crystal & symmetry & system & functional & result & observed \\
\hline
InGa4As5 & I-4 & - & SevenNet-0 (machine-learned potential) & elastic modulus C$_{44}$ 27.56 GPa; Hill-averaged Poisson ratio 0.309; empirical Vickers hardness estimate 3.516 GPa & - \\
L12 Pt$_3$Sn & - & pressure: 12 GPa & DFT (PBEsol) & elastic modulus C$_{44}$ 102.2 GPa; Hill-averaged Poisson ratio 0.366; polycrystalline P-wave velocity 4.634 km s⁻¹; isotropic aggregate V$_S$ 2.128 km s⁻¹; Debye temperature Θ$_D$ from the average sound velocity 287.2 K & - \\
SnSi$_3$ & P$\bar{4}$m2, No. 115 & - & PET-OMAD-S (machine-learned potential) & elastic modulus C$_{44}$ 44.25 GPa; Hill-averaged Poisson ratio 0.287; empirical Vickers hardness estimate 5.336 GPa; polycrystalline P-wave velocity 5.708 km s⁻¹; isotropic aggregate V$_S$ 3.119 km s⁻¹; Debye temperature Θ$_D$ from the average sound velocity 363.1 K & - \\
β-NaN$_3$ & - & - & DFT (PBEsol) & elastic modulus C$_{44}$ -0.52 GPa; polycrystalline shear modulus in the Voigt-Reuss-Hill approximation 5.88 GPa; Young's modulus (Voigt–Reuss–Hill average) 16.49 GPa; Hill-averaged Poisson ratio 0.403 & - \\
ScAlN2 & R-3m & - & PET-OMAD-S (machine-learned potential) & elastic modulus C$_{44}$ 129.4 GPa; Hill-averaged Poisson ratio 0.232; polycrystalline P-wave velocity 9.950 km s⁻¹; isotropic aggregate V$_S$ 5.881 km s⁻¹; Debye temperature Θ$_D$ from the average sound velocity 908.6 K & - \\
NaInO$_2$ & R$\bar{3}$m, No. 166 & - & PET-OMAD-S (machine-learned potential) & elastic modulus C$_{44}$ 42.06 GPa; Hill-averaged Poisson ratio 0.247; polycrystalline P-wave velocity 5.473 km s⁻¹; isotropic aggregate V$_S$ 3.172 km s⁻¹; Debye temperature Θ$_D$ from the average sound velocity 451.9 K & - \\
NiCu$_2$Al & F$\bar{4}$3m, No. 216 & - & DFT (PBEsol) & elastic modulus C$_{44}$ 125.2 GPa; Drude plasma energy ħω_p averaged over directions 7.873 eV; orientation-averaged ρλ product 6.660 10⁻¹⁶ Ω m²; Hill-averaged Poisson ratio 0.388 & - \\
AlB2-type ZrB$_2$ & P6/mmm, No. 191 & pressure: 10 GPa & PET-OMAD-S (machine-learned potential) & elastic modulus C$_{44}$ 256.2 GPa; Hill-averaged Poisson ratio 0.160; polycrystalline P-wave velocity 9.245 km s⁻¹; isotropic aggregate V$_S$ 5.881 km s⁻¹; Debye temperature Θ$_D$ from the average sound velocity 904.1 K & ZrB2 (P6/mmm) at ambient pressure: C44 = 247.5 GPa (single crystal, 300 K), Poisson's ratio = 0.144 (298 K), Debye temperature = 585 K \\
CaGaSnH & P3m1, No. 156 & - & PET-OMAD-S (machine-learned potential) & elastic modulus C$_{44}$ 27.54 GPa; Hill-averaged Poisson ratio 0.263; polycrystalline P-wave velocity 4.032 km s⁻¹; isotropic aggregate V$_S$ 2.287 km s⁻¹; Debye temperature Θ$_D$ from the average sound velocity 281.4 K & - \\
L12 NbIr$_3$ & - & - & r2SCAN meta-GGA & elastic modulus C$_{44}$ 264.2 GPa; Drude plasma energy ħω_p averaged over directions 5.522 eV; orientation-averaged ρλ product 12.79 10⁻¹⁶ Ω m²; Hill-averaged Poisson ratio 0.234; polycrystalline P-wave velocity 5.801 km s⁻¹; isotropic aggregate V$_S$ 3.421 km s⁻¹ & - \\
rock-salt LaS & - & - & r2SCAN meta-GGA & elastic modulus C$_{44}$ 24.76 GPa; Drude plasma energy ħω_p averaged over directions 5.827 eV; orientation-averaged ρλ product 11.30 10⁻¹⁶ Ω m²; Hill-averaged Poisson ratio 0.285; polycrystalline P-wave velocity 5.039 km s⁻¹; isotropic aggregate V$_S$ 2.763 km s⁻¹ & - \\
Cd$_2$MgS$_3$ & P3m1, No. 156 & - & PET-OMAD-S (machine-learned potential) & elastic modulus C$_{44}$ 14.51 GPa; Hill-averaged Poisson ratio 0.370; polycrystalline P-wave velocity 4.495 km s⁻¹; isotropic aggregate V$_S$ 2.042 km s⁻¹; Debye temperature Θ$_D$ from the average sound velocity 237.6 K & - \\